DFT results

A 2D sheet of S2Zr was studied in DFT-HSE06, where its IP equals 6.91 eV.
BLaRh2 (space group Cmcm) was studied in DFT-r2SCAN, where its crystal density equals 8.98 g cm⁻³, its cohesion energy equals 6.01 eV per atom and its N(EF) equals 0.18 per eV per atom.
Within PET-OMAD-S (machine-learned potential), rutile GeO2 (space group P42/mnm) (+1% biaxial strain in the (001) plane) is found to have a V/N of 9.5 Å³/atom. In experiments on unstrained GeO2 (P42/mnm), the volume is 9.22 Å³/atom (diffraction).
Within r2SCAN+rVV10, BrClPd (space group Pc) is found to have a crystal density of 5.24 g cm⁻³, an energy above the lowest-energy combination of other phases of 9 meV/atom and a cohesion energy of 2.96 eV per atom.
Within DFT-r2SCAN, NaTi2Te2Se (space group R-3m) is found to have a V/N of 23.5 Å³/atom.
ClCuLu2Se3 (space group P3m1) was studied in r2SCAN+rVV10, where its net magnetization equals 0.00 μB/atom.
Within DFT-r2SCAN, CoO2Rb (space group I-42d) is found to have a crystal density of 4.61 g cm⁻³, an energy above the lowest-energy combination of other phases of 12 meV/atom and a cohesion energy of 4.22 eV per atom. Experiment gives CoO2Rb (orthorhombic, Pbca) a density of 4.46 g/cm³ (powder, directly measured, not X-ray density).
wurtzite OZn was studied in PET-OMAD-S+D3(BJ) (machine-learned potential), where its average κL at room temperature equals 42.46 W/mK, its κph(300 K) perpendicular to the c axis equals 39.42 W/mK, its κph ∥ c at room temperature equals 48.54 W/mK and its average lattice thermal conductivity of the isotopically pure crystal at room temperature equals 47.16 W/mK. When OZn (P63mc) is measured, the thermal conductivity is 60 W/(m K) (ceramic, 298 K, 0.5% porosity), the thermal conductivity is 42 W/(m K) (in the basal plane, 295 K, time-domain thermoreflectance) and the thermal conductivity is 54 W/(m K) (single crystal, along c, 300 K).
L10 AuCu (space group P4/mmm) (+0.5% biaxial strain in the (001) plane) was studied in DFT-PBEsol, where its min. optical phonon freq. at Γ (imag. as negative) equals 158.0 cm-1.
WC (space group Fm-3m) was studied in DFT-r2SCAN, where its crystal density equals 15.64 g cm⁻³, its cohesion energy equals 7.48 eV per atom and its N(EF) equals 0.50 per eV per atom. In the lab, WC (P-6m2) shows a density of 15.8 g/cm³ (297 K, approximate) and a cohesive energy of 376 kcal/mol.
Within PET-OMat-S (machine-learned potential), spinel Al2CdS4 is found to have a compression modulus of 80 GPa. Experiment gives Al2CdS4 (tetragonal, I-4) a bulk modulus of 44.6 GPa.
rock-salt HgTe (space group Fm-3m) was studied in r2SCAN+rVV10, where its crystal density equals 9.87 g cm⁻³, its energy above the lowest-energy combination of other phases equals 94 meV/atom, its cohesion energy equals 1.69 eV per atom and its N(EF) equals 0.60 per eV per atom. Experiment gives HgTe (F-43m) a density of 8.17 g/cm³ and a cohesive energy of 1.65 eV per atom.
Within PET-OMAD-S (machine-learned potential), FeSe2 (space group Pa-3) is found to have a compression modulus of 137 GPa. When FeSe2 (marcasite-type orthorhombic, Pnnm) is measured, the bulk modulus is 114.1 GPa (single crystal, 300 K, single-crystal X-ray microdiffraction in diamond anvil cell).
Within DFT-PBE, LiAgAl2S4 (space group I-4) is found to have a V/N of 20.9 Å³/atom.
Within DFT-r2SCAN, Ni2SnY2 (space group Immm) is found to have a spin polarization of the current (negative for minority spin) of 0.0 %.
A sheet of CoIrCl6 (space group C2) (1 layer) was studied in rev-vdW-DF2, where its energy of cleavage equals 0.23 J/m^2.